First-principles data

Formula & Symmetry & Case & Theory & Remark & Result & experimental value \\
\hline
TiV3C & Pnma & - & r2SCAN & - & mean Bader charge (Ti) 1.14 e; mean Bader charge (V) 0.26 e; mean Bader charge (C) -1.94 e & - \\
BeSnN2 & I-42d & temperature: 300 K & r2SCAN & - & lattice thermal conductivity within one 100 nm grain (a) 12 W/(m K); lattice thermal conductivity within one 100 nm grain (b) 12 W/(m K); lattice thermal conductivity within one 100 nm grain (c) 12 W/(m K) & - \\
Tl3UNp3S8 & R-3m & - & HSE06 & - & calculated band gap 1.20 eV & - \\
La5B2N6 & C2/m & - & r2SCAN & - & states at the Fermi level per eV per atom of its element (La 5d) 0.13; states at the Fermi level per eV per atom of its element (La 4f) 0.023; states at the Fermi level per eV per atom of its element (B 2p) 0.076; states at the Fermi level per eV per atom of its element (N 2p) 0.038 & - \\
β-Si3N4 & - & (V_{N} + Si_{N}) complex & HSE06 & - & metastable transition level above valence band (0/-1) 3.64 eV; metastable transition level below conduction band (0/-1) 2.13 eV; metastable transition level above valence band (-1/-2) 3.62 eV; metastable transition level below conduction band (-1/-2) 2.16 eV & - \\
TiV7O12 & P1 & - & r²SCAN+U and HSE06 & signs depend on the cell's orientation & piezoelectric stress coefficient (e31) -0.05 C/m²; piezoelectric stress coefficient (e32) -0.02 C/m²; piezoelectric stress coefficient (e33) 0.78 C/m²; piezoelectric stress coefficient (e34) 0.23 C/m²; piezoelectric stress coefficient (e35) 0.21 C/m²; piezoelectric stress coefficient (e36) 0.04 C/m² & - \\
Ag3Au4Al & P4/mmm & - & r2SCAN & - & interband ε2 (3 eV) 5.1; interband ε2 (5 eV) 4.1 & - \\
CdI2-type GeI2 & P-3m1 & - & r2SCAN & - & volume 37.7 Å³/atom & GeI2 (P-6m2): volume = 32.94 Å³/atom (diffraction) \\
DyPt2In(21-30) surface & P63/mmc & - & r2SCAN & - & surface energy 1.39 J/m2 & - \\
CaCoF6 & P-1 & - & r²SCAN+U & - & energy of formation -2.70 eV/atom & - \\
HfZrIn2 & P4/mmm & - & r2SCAN & - & states at the Fermi level 0.56 per eV per atom & - \\
Sr2SnO4 & Cmce & (010) surface, ending in O over Sr, from the bulk band edges & r2SCAN & - & surface ionization energy 4.54 eV & - \\
BiCuOTe & P4/nmm & - & r²SCAN with spin–orbit coupling & The undoped crystal's own electrons and holes change the coefficient by 10 μV/K or more up to 10²⁰ per cm³ at 300 K, up to 10²⁰ at 600 K and up to 10²¹ at 900 K, and the second set's often at heavier doping and lower temperature too. Those values, of which some even have their sign reversed, hang on the overlap, and on giving electrons and holes the same relaxation time. r2SCAN can close a real gap. HSE06 gives these bands a gap of 0.20 eV & undoped Seebeck coefficient (a, 300 K) 23 μV/K; undoped Seebeck coefficient (a, 600 K) 9 μV/K; undoped Seebeck coefficient (c, 300 K) -45 μV/K; undoped Seebeck coefficient (c, 600 K) -95 μV/K; undoped Seebeck coefficient (c, 900 K) -114 μV/K & - \\
Ti2PtAl & F-43m & - & r2SCAN & - & net spin moment (with spin-orbit coupling) 3.00 μB per formula unit & - \\
Ca7Si2Bi2 & R-3m & - & r2SCAN & - & density 3.45 g/cm³; energy above competing phases 42 meV/atom; cohesive energy 3.35 eV/atom & - \\
C30H32Cl2Cu2N6O2S2 & C2/m & - & r²SCAN+rVV10 & - & volume 9.6 Å³/atom & - \\
EuMgPb & Pnma & - & r2SCAN & - & elastic constant (C11) 68.0 GPa; elastic constant (C12) 22.3 GPa; elastic constant (C13) 17.2 GPa; elastic constant (C22) 78.3 GPa; elastic constant (C23) 33.7 GPa; elastic constant (C33) 57.0 GPa & - \\
LaCeAg2O2Te2 & P4mm & - & r2SCAN & - & energy above hull 1 meV/atom; cohesive energy 5.06 eV/atom; density 7.32 g/cm³; formation energy with spin-orbit coupling -2.063 eV/atom & - \\
Chinese blue (BaCuSi4O10) & - & - & r2SCAN & - & percent change of axes for 1 percent of volume (a) 0.16; percent change of axes for 1 percent of volume (c) 0.68 & - \\
BaAu2Cu3 & P6/mmm & - & r2SCAN & - & volume 19.1 Å³/atom & - \\
MgSn2GeO4 & I4mm & - & r²SCAN+rVV10 & - & mean electron mass 0.81 m_e & - \\
LaCoAl4 & Pmma & - & HSE06 with spin–orbit coupling & - & undoped conductivity over relaxation time (300 K) 60 ×10¹⁸ per Ω m s; undoped conductivity over relaxation time (600 K) 66 ×10¹⁸ per Ω m s; undoped conductivity over relaxation time (900 K) 73 ×10¹⁸ per Ω m s & - \\
Gd2Zn6Ge3 & P-62m & - & r2SCAN & - & resistivity times mean free path along worst axis 68.5 ×10⁻¹⁶ Ω m² & - \\
Y5CuGa4 & P4/mmm & - & r2SCAN & - & nearest neighbours (Y–Cu) 3.02 Å; nearest neighbours (Y–Ga) 3.08 Å & - \\